Simulation summary

* Nb3CrRu2 [Cmmm]: DFT-r2SCAN formation energy -0.20 eV per atom
* orthorhombic Ag₂CdSnSe₂S₂ [Fmm2, No. 42]: r²SCAN+rVV10 formation energy -0.40 eV per atom
* AlH3 [R-3c]: DFT-r2SCAN formation energy -0.07 eV per atom [experiment: formation enthalpy = -11.4 kJ/mol (by calorimetry)]
* tetragonal La₃Pt₂N₃P₂ [I4/mmm, No. 139]: optB88-vdW (remark: doubtful: it includes the strain energy of another functional's geometry) formation energy -1.18 eV per atom